Calculated properties

r2SCAN gives YMgSn2 (space group I-42m) a volume per atom of 25 Å³/atom. rSCAN predicts that TaTiW$_2$ (space group Fm$\bar{3}$m, No. 225) has a volume per atom of 16 Å³/atom. SevenNet-l3i5 (machine-learned potential) predicts that Fe$_3$Cu (space group P6$_3$/mmc, No. 194) has a volume per atom of 12 Å³/atom. r2SCAN predicts that Ni$_3$Ga$_2$Al (space group P$\bar{3}$m1, No. 164) has a volume per atom of 12 Å³/atom. r2SCAN gives PtPd (space group I4$_1$/amd, No. 141) a volume per atom of 15 Å³/atom. Experimentally, unstrained BN (F-43m) has a volume of 5.91 Å³/atom (diffraction). PET-OMat-S (machine-learned potential) gives w-BN (+1.2% uniaxial strain along [1-100]) a volume per atom of 6 Å³/atom. r2SCAN gives Nb$_3$Ni$_5$Sb$_5$ (space group C2, No. 5) a volume per atom of 20 Å³/atom. r2SCAN+rVV10 predicts that C$_{13}$H$_9$Cl$_2$N$_5$OS$_2$ (space group P$\bar{1}$, No. 2) has a volume per atom of 12 Å³/atom. r2SCAN predicts that Pb$_2$CdUO$_8$ (space group Pmmm, No. 47) has a volume per atom of 14 Å³/atom. In the lab, unstrained CV2 (Pbcn) shows a volume of 10.99 Å³/atom (diffraction). PET-MAD-S 1.6 (machine-learned potential) gives CV2 (space group P-3m1) (+1.2% uniaxial strain along [11-20]) a volume per atom of 11 Å³/atom. Measurements on Ba3V2O8 (R-3m) find a volume of 15.70 Å³/atom (diffraction). BEEF-vdW predicts that Ba3V2O8 (space group R-3m) has a volume per atom of 17 Å³/atom. As measured, C4H16Cl2CuN4O8 (P-1) has a volume of 9.48 Å³/atom (293 K, diffraction). r2SCAN+U+rVV10 gives C$_4$H$_{16}$Cl$_2$CuN$_4$O$_8$ (space group P$\bar{1}$, No. 2) a volume per atom of 9 Å³/atom.